First-principles data

## LiLuO2 [I41/amd]
DFT-PBEsol results
formation energy: -3.0 eV per atom

## LiMgAlAs2 [P-4m2]
hybrid DFT (HSE06) results
calculated band gap: 1.5 eV

## NiCr(PO4)2 [C2/m]
DFT (r2SCAN) results
density: 4.02 g/cm³
energy above competing phases: 19 meV/atom
cohesive energy: 5.25 eV/atom
states at Fermi level: 0.38 per eV per atom

## TlSbSe2 [P21/c]
DFT (r2SCAN) results
volume: 30 Å³ per atom
experiment: TlSbSe2 (Cmmm): volume 28.21 Å³/atom (diffraction)

## K2PtP2 [Cmcm]
r2SCAN+rVV10 results
density: 4.33 g/cm³
energy above competing phases: 29 meV/atom
cohesive energy: 3.64 eV/atom

## Ra3SnSeS3 [R3m]
r2SCAN+rVV10 results
formation energy: -1.8 eV per atom

## K2CdZnF6 [Fm-3m]
DFT (r2SCAN) results
formation energy: -2.8 eV per atom

## LiAgBr2 [R-3m]
DFT (r2SCAN) results
density: 5.03 g/cm³
energy above competing phases: 20 meV/atom
cohesive energy: 2.86 eV/atom

## K2PdSe2 [Immm]
optB86b-vdW results
density: 4.27 g/cm³
energy above competing phases: -60 meV/atom

## Cs2NaTlF6 [Fm-3m]
DFT (r2SCAN) results
density: 5.55 g/cm³
energy above competing phases: -37 meV/atom
cohesive energy: 3.67 eV/atom

## SrBe5N4 [I-4]
DFT (r2SCAN) results
formation energy: -1.1 eV per atom

## SiGe5N8 [Pm], neutral missing N atom (VN) (site 3 of 8), calculated in a cell of 28 atoms
DFT (r2SCAN) results
remark: doubtful
net spin moment of the cell: 0.500 μB
largest spin moment on one atom: 0.089 μB

## TlInSe2 [P63/mmc]
DFT (r2SCAN) results
magnetic moment: 0.0 μB per atom

## LuCu3Mn4O12 [Im-3]
PBEsol+DMFT at 600 K, paramagnetic results
largest instantaneous local moment along one axis by DMFT: 2.96 μB
paramagnet's largest lasting local moment along one axis by DMFT: 2.7 μB
paramagnet's gap by DMFT: 0.0 eV

## La2Ni3Bi4 [P4mm]
r2SCAN+rVV10 results
formation energy: -0.5 eV per atom

## GaAs
DFT (r2SCAN) results
remark: without LO-TO splitting
highest zone-center phonon: 265 cm⁻¹
experiment: highest zone-centre phonon 267.5 cm⁻¹ (zone-centre TO phonon)

## InF3 [Pm-3m]
DFT (r2SCAN) results
calculated smallest direct gap: 5.365 eV
experiment: InF3 (R-3c): band gap 8.2 eV

## Cd3PI3 [Pmm2]
r2SCAN with spin-orbit coupling results
spin splitting at the valence edge in r2SCAN: 0.000 meV
Rashba coefficient of the valence edge in r2SCAN: 0.02 eV Å
spin splitting at the conduction edge in r2SCAN: 1 meV
Rashba coefficient of the conduction edge in r2SCAN: 0.11 eV Å
share of the conduction edge's spins on one axis in r2SCAN: 60 %

## RbCoMnS3 [C2221]
DFT (r2SCAN) results
density: 3.38 g/cm³
energy above competing phases: 54 meV/atom
cohesive energy: 3.86 eV/atom

## KGe3NbO9 [P-6c2], compare: mixture
PBEsol against the same mixture results
energy in PBEsol above the mixture of its competing phases: 31 meV per atom

## TiMo2NbSi4 [Pmm2]
SCAN results
calculated band gap: 0.0 eV

## BaLaNiTcO6 [P1]
r2SCAN+U results
magnetic moment: 0.0 μB per atom

## TlInO2Cl2 [Pmm2]
DFT (r2SCAN) results
density: 5.53 g/cm³
energy above competing phases: 37 meV/atom
cohesive energy: 3.37 eV/atom

## MnHfBr6 [P-31c]
r2SCAN+U+rVV10 results
calculated least direct gap: 3.15 eV

## Tl2GeTeO6 [R3]
r2SCAN+rVV10 results
density: 7.15 g/cm³
energy above competing phases: -39 meV/atom
cohesive energy: 4.15 eV/atom

## Zn(HCO2)(OH) [Cc]
DFT (r2SCAN) results
volume: 10 Å³ per atom

## YPtGa [Pnma]
DFT (r2SCAN) results
formation energy: -1.2 eV per atom

## HfZrO4 [P-4m2]
DFT-PBEsol results
remark: without LO-TO splitting
highest zone-center phonon: 649 cm⁻¹

## IrPdPt7Pb [I4/mmm]
DFT (r2SCAN) results
volume: 16 Å³ per atom

## Ga2CS [P63/mmc], in the unit cell of Ti2CS
DFT-PBE results
density of states within about 0.2 eV of the Fermi level: 0.206 states/eV per atom

## B3 BeSe, (001)-plane biaxial strain: -2.25%
rSCAN results
calculated band gap: 2.9 eV
experiment: unstrained BeSe (F-43m): band gap 4.2 eV

## CsRb2Bi [Fm-3m]
hybrid DFT (HSE06) results
formation energy: -0.4 eV per atom